r2SCAN+U predicts that MnFe3V2(PO4)6 in P1 has a nearest neighbours (P–O) of 1.49 Å, a nearest neighbours (Mn–O) of 1.87 Å, a nearest neighbours (Fe–O) of 1.89 Å and a nearest neighbours (V–O) of 1.97 Å.

r2SCAN+rVV10 gives C24H20AsI in I-4 a mean electron mass of 7.30 electron masses.

DFT (r2SCAN) gives Bi2ZnB2O7 (bismuth zinc oxyborate) in Pba2 (remark: signs depend on the cell's orientation) a piezoelectric stress coefficient (e15) of -0.03 C/m², a piezoelectric stress coefficient (e24) of 0.37 C/m², a piezoelectric stress coefficient (e31) of 0.05 C/m², a piezoelectric stress coefficient (e32) of 0.63 C/m² and a piezoelectric stress coefficient (e33) of 0.41 C/m².

DFT (r2SCAN) gives Sc2AlB6 in Pbam a field gradient Vzz (Al) of -1.35 ×10²¹ V/m², a field gradient's asymmetry (Al) of 0.23, a quadrupole coupling size (Al) of 4.80 MHz and a highest NQR line (Al) of 1.43 MHz.

DFT (r2SCAN) predicts that LaCuAl6 in P4/mmm has a colour CIELAB (L*) of 81, a colour CIELAB (a*) of 0.00, a colour CIELAB (b*) of -4 and a colour CIELAB (C*) of 4.

hybrid DFT (HSE06) predicts that TlI-type silver chloride has a calculated least direct gap of 3.53 eV and a calculated band gap with spin-orbit coupling of 1.84 eV. In experiments on AgCl (Fm-3m), the smallest direct gap is 5.1 eV (roughly, at an unstated temperature, from the absorption edge) and the band gap is 3.25 eV (4.2 K, optical absorption).

r2SCAN+rVV10 predicts that Ba8As5O in I-4 has a mean Bader charge (Ba) of 1.27 e, a mean Bader charge (As) of -1.74 e and a mean Bader charge (O) of -1.49 e.

r2SCAN+U gives Co2(OH)3Cl (cobalt hydroxychloride) in C2/m a nearest neighbours (O–H) of 0.97 Å, a nearest neighbours (Co–O) of 2.05 Å and a nearest neighbours (H–Cl) of 2.30 Å.

r2SCAN+rVV10 with HSE06 band edges predicts that tetragonal silver indium selenide (110) deposited on chalcopyrite silver gallium telluride (110) (remark: not checked against measurements) has a valence offset (film less substrate) of -0.54 eV and a conduction offset (film less substrate) of -0.71 eV.

DFT (r2SCAN) gives a (110)-oriented CaCo2Ga3 surface in Cmcm a surface energy of 1.25 J/m².

DFT (r2SCAN) gives YPt3Ga2 in P63/mmc an energy of formation of -1.03 eV per atom.

hybrid DFT (HSE06) predicts that HfCuSi in P63/mmc has a volume of 15.4 Å³ per atom.

PET-OMat-S (machine-learned potential) gives Rh2Ni3 in I4/mmm an energy of formation of 0.05 eV per atom.

r2SCAN+rVV10 predicts that F-43m GaP(100) on I-42d ZnGeP2(100), fit 3 has a shortest distance across of 2.30 Å.

DFT (r2SCAN) gives ordered Hf0.5Zr1.5Fe3Al in Cm a shear modulus of 79 GPa and a Young's modulus of 197 GPa.

DFT (r2SCAN) gives MgHfZn6 in Amm2 a nearest neighbours (Zn–Zn) of 2.61 Å, a nearest neighbours (Hf–Zn) of 2.77 Å and a nearest neighbours (Mg–Zn) of 2.80 Å.

hybrid DFT (HSE06) gives Ba2Cu4Zn5 in C2/m (remark: doubtful: it includes the strain energy of another functional's geometry) an energy of formation of -0.08 eV per atom.

DFT (r2SCAN) predicts that Zr3WN6 in Cmc21 has a bulk over shear modulus of 2.32, a longitudinal sound speed of 6.42 km/s, a transverse sound speed of 3.36 km/s, a mean sound speed of 3.76 km/s, a Debye temperature of 482 K and a minimum lattice thermal conductivity of 1.4 W/(m K).

DFT (r2SCAN) predicts that BiMg2GaO6 in R3 has a hole mass (in the ab plane) of 3.4 m_e and a hole mass (along c) of 2.9 m_e.

r2SCAN+U predicts that MgMn2O4 (magnesium manganite) in I41/a (calculated at 300 K) has a frequency below which heat is carried in 100 nm grains (50%) of 105 cm-1 and a frequency below which heat is carried in 100 nm grains (90%) of 290 cm-1.

r2SCAN+rVV10 predicts that C13H12O2S2 in P-1 has an electrons per atom (filled shells, C 2p) of 2.9, a band centre from the valence band top (filled shells, C 2p) of -4.74 eV, an electrons per atom (filled shells, H 1s) of 0.7, a band centre from the valence band top (filled shells, H 1s) of -5.88 eV, an electrons per atom (filled shells, O 2p) of 4.8 and a band centre from the valence band top (filled shells, O 2p) of -3.04 eV.

DFT (r2SCAN) predicts that CaMg4Ir in Pmma has a states at the Fermi level per eV per atom of its element (Ca 3d) of 0.59 and a states at the Fermi level per eV per atom of its element (Ir 5d) of 0.40.

r2SCAN+U predicts that Co3(AsO4)2 (cobalt arsenate) in I-4 has an energy of formation of -1.42 eV per atom. In experiments on Co3(AsO4)2 (phase not stated), the formation enthalpy is -1864.3 kJ/mol (298.15 K).

DFT (r2SCAN) gives NaLi2TlF6 in R3 an electron density of states mass of 0.76 m_e, an effective density of conduction states at 300 K of 1.7e+19 per cm³, a hole mass of 9.8 m_e, a hole density of states mass of 13 m_e, an effective density of valence states at 300 K of 1.2e+21 per cm³ and a distance to the next valence band of 0.00 eV.

hybrid DFT (HSE06) gives Ba2Zn2SiAl in P-6m2 a calculated band gap of 0.00 eV.

LAK gives CuN3 (copper(I) azide) in I41/a an energy of formation of 0.52 eV per atom. In experiments on it, the formation enthalpy is 66.7 kcal/mol, or 0.723 eV/atom (298 K).

DFT (r2SCAN) gives AlTiN in P3m1 an energy of formation of -1.38 eV per atom.

DFT (r2SCAN) predicts that Zr6RuIr in I4/mmm has a states at the Fermi level of 0.79 per eV per atom.

HSEsol predicts that L12 CrPd3 in Pm-3m (remark: not the ground state) has a volume of 14.5 Å³ per atom.

mBEEF predicts that InBiO4 in C2/c (remark: doubtful: it includes the strain energy of another functional's geometry) has an energy of formation of -1.23 eV per atom.

r2SCAN+rVV10 predicts that Sr2GaAlSe5 in Cmc21 has a hole mass (along a) of 0.46 m_e, a hole mass (along c) of 1.3 m_e and a hole mass (along b) of 2.5 m_e.

DFT (r2SCAN) gives La3Ru8B6 in Fmmm a wavelength (dip in reflectance) of 560 nm and a reflectance (dip in reflectance) of 42 %.